Simulation summary

According to r²SCAN, Ruddlesden-Popper distrontium titanate has a lowest optical phonon at the zone centre (negative if imaginary) of 117.5 cm⁻¹, a mean electronic relative permittivity of 4.549, a long-wavelength refractive index (mean over directions) of 2.133 and a birefringence (extraordinary less ordinary index) of -0.052. Experiment gives it an electronic permittivity of 4.5 (powder, infrared reflectivity fit).
According to HSE, C$_{12}$H$_{12}$CoN$_4$O$_4$ in C2/c has a calculated least direct gap of 3.73 eV.